Computed values

[DFT (PBEsol)] orthorhombic MgHf₃Ir₂NiIn₂ (Amm2): average volume per atom = 17.6 Å^3/atom
[r2SCAN+U] triclinic FeS₂O₆ (P-1): average volume per atom = 14.4 Å^3/atom
[MACE-MPA-0 (machine-learned potential)] Mo3Ag (Immm): average volume per atom = 16.2 Å^3/atom
[PET-MAD-S 1.6 (machine-learned potential)] Au2SnP2 (P-3m1): average volume per atom = 19.6 Å^3/atom
[DFT (r2SCAN)] CsCeF5 (P21/c): average volume per atom = 17.3 Å^3/atom [experimental value: volume = 17.29 Å³/atom (295 K, diffraction)]
[r2SCAN+rVV10] HfIrSiTe6 (P3m1), no spin: average volume per atom = 27.3 Å^3/atom
[DFT (r2SCAN)] tetragonal Ca₂MnRh₃As₄ (P-4m2): average volume per atom = 18.3 Å^3/atom
[PET-MAD-S 1.6+D3(BJ) (machine-learned potential)] triclinic CF₅NS₂ (P-1): average volume per atom = 14.6 Å^3/atom [experimental value: volume = 15.72 Å³/atom (diffraction)]
[DFT (r2SCAN)] Ti2CrPt2CuAl2 (P-4m2): average volume per atom = 14.1 Å^3/atom
[DFT (PBEsol)] orthorhombic Sr₄AuCu₃ (Pmm2): average volume per atom = 27.5 Å^3/atom
[r2SCAN+rVV10] tetragonal Ag₃Hg₂In₃Te₈ (P-4): average volume per atom = 33.8 Å^3/atom
[r2SCAN+rVV10] tetragonal Ca₂Zn₃Ga₅ (P-4m2): average volume per atom = 18.6 Å^3/atom
[DFT (r2SCAN)] NbMoAs2 (Pc), 2 + 2 superlattice: average volume per atom = 16.8 Å^3/atom
[DFT (r2SCAN)] tetragonal Sn₃Pb₃Se₅Te (P4mm): average volume per atom = 29.8 Å^3/atom
[DFT (PBEsol)] monoclinic CaSc₂O₄ (P2₁/m): average volume per atom = 12.8 Å^3/atom [experimental value: CaSc2O4 (Pnma): volume = 11.80 Å³/atom (diffraction)]
[HSE03+SOC] trigonal W₂PtCo₂Si₄ (P3m1): average volume per atom = 14.4 Å^3/atom
[r2SCAN+rVV10] triclinic C₁₅H₁₃ClN₄O₄ (P-1): average volume per atom = 10.0 Å^3/atom
[r2SCAN+U] CuTiO3 (P1): average volume per atom = 10.2 Å^3/atom
[DFT (PBEsol)] orthorhombic ordered Cd₀.₈Zn₀.₂Se₀.₄Te₀.₆ (Imm2): average volume per atom = 30.4 Å^3/atom
[DFT (r2SCAN)] K2CrHf2S6 (C2/m): average volume per atom = 24.2 Å^3/atom
[PET-OMat-S+D3(BJ) (machine-learned potential)] tetragonal ordered Cs₀.₅K₀.₅MgSb₀.₂₅As₀.₇₅ (I4mm): average volume per atom = 29.7 Å^3/atom
[SevenNet-l3i5 (machine-learned potential)] orthorhombic ordered W₀.₇₅Mo₀.₂₅O₃ (Pmm2), (010) in-plane biaxial strain of -1%: average volume per atom = 14.3 Å^3/atom
[r2SCAN+rVV10] Cs4AuBrF2 (I4/mmm): average volume per atom = 37.4 Å^3/atom
[r2SCAN+rVV10] ZnSnSb2 (I-42d): average volume per atom = 31.1 Å^3/atom